DFT results

Within DFT-HSE06, cubic ordered K₀.₂₅Li₀.₇₅NiF₃ (space group Im-3) is found to have a calculated least direct gap of 6.34 eV.

trigonal CsLiThBr₆ (space group P-31c) was studied in DFT-HSE06, where its calculated least direct gap equals 5.65 eV, its calculated band gap with spin-orbit coupling equals 5.46 eV and its calculated least direct gap with spin-orbit coupling equals 5.49 eV.

Within DFT-HSE06, monoclinic Sc₂O(TeO₃)₂ (space group C2/c) is found to have a calculated least direct gap of 4.97 eV, a calculated band gap with spin-orbit coupling of 4.88 eV and a calculated least direct gap with spin-orbit coupling of 4.93 eV.

Within r²SCAN+rVV10, monoclinic Ba₂SbBr (space group C2/c) is found to have a calculated least direct gap of 1.02 eV and a calculated band gap with spin-orbit coupling of 0.89 eV.

Within DFT-HSE06, monoclinic ordered Mg₀.₅Hg₀.₅S (space group Cm) is found to have a calculated least direct gap of 2.04 eV, a calculated band gap with spin-orbit coupling of 2.03 eV and a calculated least direct gap with spin-orbit coupling of 2.03 eV.

As measured, Y3GaS6 (Cmc21) has a band gap of 2.88 eV (powder, optical absorption edge). orthorhombic Y₃GaS₆ (space group Cmc2₁) was studied in DFT-HSE06, where its calculated least direct gap equals 3.11 eV and its calculated band gap with spin-orbit coupling equals 3.08 eV.

FrAgF4 (space group Immm) was studied in DFT-HSE06, where its calculated least direct gap equals 3.90 eV, its calculated band gap with spin-orbit coupling equals 3.66 eV and its calculated least direct gap with spin-orbit coupling equals 3.66 eV.

Within DFT-HSE06, NaCdInCl6 (space group P-31c) is found to have a calculated least direct gap of 4.94 eV and a calculated band gap with spin-orbit coupling of 4.91 eV.

C12H36AgBiI12N4 (space group P-1) was studied in DFT-HSE06, where its calculated least direct gap equals 2.92 eV, its calculated band gap with spin-orbit coupling equals 2.00 eV and its calculated least direct gap with spin-orbit coupling equals 2.02 eV.

Within DFT-HSE06, tetragonal LiPaO₃ (space group I4₁/amd) is found to have a calculated least direct gap of 4.37 eV.

Within DFT-HSE06, alpha-FeSO₄ is found to have a calculated least direct gap of 4.23 eV.

orthorhombic YScSe₃ (space group Cmcm) was studied in DFT-r2SCAN, where its calculated least direct gap equals 0.99 eV.

Within DFT-HSE06, orthorhombic CaAu₂GeS₄ (space group I222) is found to have a calculated least direct gap of 2.17 eV, a calculated band gap with spin-orbit coupling of 1.63 eV and a calculated least direct gap with spin-orbit coupling of 2.09 eV.

Within DFT-HSE06, orthorhombic Ga₂Al₂SnSb₂Se (space group Fmm2) is found to have a calculated least direct gap of 1.10 eV.

Within B3LYP, orthorhombic Ba₂SmInSe₅ (space group Cmc2₁) (r2SCAN+rVV10 optimized structure) (remark: 4f levels left out) is found to have a calculated least direct gap of 2.27 eV.

tetragonal NH₄(HF)₄F (space group I4₁/a) was studied in DFT-HSE06, where its calculated least direct gap equals 9.87 eV and its calculated band gap with spin-orbit coupling equals 9.85 eV.

Within DFT-r2SCAN, Ge2WSe7 (space group P2) is found to have a calculated least direct gap of 1.28 eV.

rhombohedral Tl₃Bi₃NpS₈ (space group R-3m) was studied in r²SCAN+rVV10, where its calculated least direct gap equals 0.89 eV and its calculated band gap with spin-orbit coupling equals 0.56 eV.

LiTl2MnCl5 (space group Cmc21) was studied in DFT-HSE06, where its calculated least direct gap equals 3.99 eV and its calculated band gap with spin-orbit coupling equals 3.38 eV.

Within DFT-HSE06, monoclinic PbSnF₈ (space group C2/m) is found to have a calculated least direct gap of 4.17 eV and a calculated band gap with spin-orbit coupling of 4.15 eV.

Within r²SCAN+rVV10, triclinic C₉H₁₇B₁₀NO (space group P-1) is found to have a calculated least direct gap of 3.85 eV.

Experimentally, ZrO2 (P42/nmc) has a band gap of 5.8 eV (tetragonal). Experimentally, ZrO2 (tetragonal, P42/nmc) has a smallest direct gap of 5.87 eV (film, nanostructure, 5 nm layers in Al2O3 nanolaminate, Al2O3 absorption subtracted, optical transmission and reflection). tetragonal ZrO₂ (space group P4₂/nmc) was studied in DFT-HSE06, where its calculated least direct gap equals 5.80 eV and its calculated band gap with spin-orbit coupling equals 5.71 eV.

In experiments on Sr2Cu2ZnO2Se2 (I4/mmm), the band gap is 2.16 eV (powder, diffuse reflectance). tetragonal Sr₂Cu₂ZnO₂Se₂ (space group I4/mmm) was studied in DFT-HSE06, where its calculated least direct gap equals 1.94 eV and its calculated band gap with spin-orbit coupling equals 1.89 eV.

Within DFT-HSE06, monoclinic Tl₂PbZrS₄ (space group C2/c) is found to have a calculated least direct gap of 2.29 eV, a calculated band gap with spin-orbit coupling of 1.19 eV and a calculated least direct gap with spin-orbit coupling of 2.18 eV.